Simulation summary

Formula; Space group; Theory; Remark; Result; experiment
IrGe; Pnma; GGA-PBEsol; -; volume 15 Å^3/atom; volume 15.37 Å³/atom (diffraction)
Rb2ZnGeS4; Fddd, no. 70; r2SCAN+rVV10; -; "energy above hull (E_hull) 13 meV atom⁻¹; cohesive energy per atom 3.54 eV/atom; mass per unit volume 3.30 g/cm^3"; -
amorphous C76Si13H11 at 2.265 g/cm³; -; r2SCAN+rVV10; "a learned potential made the glass; this method failed its lab check; its conductivities tend to be low"; "harmonic (Allen-Feldman) thermal conductivity at 100 K 0.387 W m-1 K-1; harmonic (Allen-Feldman) thermal conductivity at 150 K 0.638 W m-1 K-1; harmonic (Allen-Feldman) thermal conductivity at 200 K 0.852 W m-1 K-1; harmonic (Allen-Feldman) thermal conductivity at 250 K 1.02 W m-1 K-1; harmonic (Allen-Feldman) thermal conductivity at 400 K 1.35 W m-1 K-1; harmonic (Allen-Feldman) thermal conductivity at 500 K 1.47 W m-1 K-1"; -
Gd4Zr3O12; P-1, no. 2; r2SCAN meta-GGA; -; "energy above hull (E_hull) 0.0 meV atom⁻¹; cohesive energy per atom 7.31 eV/atom; mass per unit volume 6.99 g/cm^3"; -